Calculated properties

Within r2SCAN with spin-orbit coupling, monoclinic LaBi2Te2I5 (Pm, no. 6) is found to have a valley splitting Δv of the valence band edge at the r²SCAN level of 0.000 meV.
Experimentally, TaMoN (P4/nmm) has a volume of 12.34 Å³/atom (diffraction). Within DFT-r2SCAN, tetragonal TaMoN (P4/nmm, no. 129) is found to have an atomic volume of 12.3 Å³/atom.
Within DFT-HSE06, triclinic PdICl (P-1, no. 2) is found to have a theoretical band gap of 1.53 eV.
As measured, unstrained SiC (3C, F-43m) has a smallest direct gap of 6.0 eV (298 K). wurtzite silicon carbide ((11-20) in-plane biaxial strain of +1.6%, no out-of-plane cell relaxation) was studied in PBE0, where its theoretical minimum direct energy gap equals 5.762 eV.
Cs2TiVF6 (P-3m1) was studied in r2SCAN+U, where its heat of formation equals -3.06 eV/atom.
Within DFT-PBE, monoclinic Cs6Cu2F9 (Cm, no. 8) is found to have a magnetization M of 0.06 μB/atom.
In the lab, SnS (Pnma) shows a formation enthalpy of -100 kJ/mol (298 K). alpha-tin monosulfide was studied in DFT-r2SCAN, where its heat of formation equals -0.48 eV/atom.
tetragonal RbHg2F6 (P4/mmm, no. 123) was studied in DFT-r2SCAN, where its heat of formation equals -1.79 eV/atom.
Within r2SCAN+U, tetragonal RbCoO2 (I-42d, no. 122) is found to have a maximum atomic magnetic moment μ_max of 2.72 μB, a magnetic polarization J of 0.00 T and a magnetic energy difference ΔE = E_other − EFM (lowest-energy other order) of -261 meV per magnetic atom.
AgPb7I16 (C2/m) was studied in rev-vdW-DF2, where its density equals 6.01 g/cm³ and its energy above the convex hull of competing phases equals 20 meV per atom.
PbSb2O6 (P-31m) (at 12 GPa) was studied in DFT-PBEsol, where its lowest zone-center optical phonon frequency (negative if imaginary) equals 81.23 cm^-1.
Within DFT (LDA), L10 PtZn (P4/mmm) (at 2.5 GPa) is found to have a lowest zone-center optical phonon frequency (negative if imaginary) of 169.1 cm^-1.
Within PET-OMAD-S+D3(BJ) (machine-learned potential), a free-standing 2D crystal of monoclinic ScBiSb2Te6 (Pm, no. 6) (1L) is found to have an energy of cleavage of 0.71 J/m2.
Within DFT-HSE06, LaB3C3 (Pm-3n) is found to have a theoretical minimum vertical gap between the valence and conduction bands of 2.51 eV.
Within DFT-r2SCAN, Heusler Ba2HgSn is found to have a magnetization M of 0.00 μB/atom.
rhombohedral InSbCl6 (R3, no. 146) was studied in r2SCAN+rVV10, where its atomic volume equals 27.8 Å³/atom.
A neutral Ni vacancy in CoNiSi4 (R-3m) (24-atom cell, from the pure elements) was studied in DFT (LDA) (remark: doubtful: it includes the strain energy of another functional's geometry), where its defect formation energy equals 3.00 eV.
Within DFT-PBE, tetragonal ordered Sc0.5In0.5N (P4/mmm, no. 123) (+1% [001] uniaxial strain) is found to have a lowest zone-center optical phonon frequency (negative if imaginary) of 141.5 cm^-1.
Within DFT-PBE, a sheet of MoS2 (+2.4% biaxial strain in its plane) is found to have a lowest zone-center optical phonon frequency (negative if imaginary) of 268.7 cm^-1.
Within DFT-r2SCAN, trigonal KTaW2O9 (P3m1, no. 156) is found to have a clamped-ion dielectric permittivity ε(∞) of 5.13, a lowest optical phonon frequency of 125 cm^-1, a highest optical phonon frequency for q → 0 including the nonanalytic term of 1018 cm^-1, a refractive index for light polarised along the slowest principal axis of 2.30 and a largest principal value of Z*(Ta) of 8.77 e.
rhombohedral Ni3Sc2S2 (R-3m, no. 166) was studied in DFT-PBEsol, where its single-crystal elastic constant C33 equals 170.4 GPa, its single-crystal elastic constant C44 equals 66.67 GPa, its Poisson's ratio (Hill) equals 0.298, its longitudinal wave velocity of the polycrystalline aggregate equals 5.709 km s⁻¹, its polycrystalline transverse sound velocity equals 3.062 km s⁻¹ and its Debye temperature ΘD from the average sound velocity equals 417.3 K.
Within DFT-PBE, cubic Mg2PdIn (Fm-3m, no. 225) is found to have a theoretical band gap of 0.00 eV.
hexagonal Hf5Ir3 (P63/mcm, no. 193) was studied in DFT-r2SCAN, where its atomic volume equals 18.8 Å³/atom.
Within DFT-PBEsol, trigonal CsPbClF2 (P3m1, no. 156) is found to have a density of 5.41 g/cm³.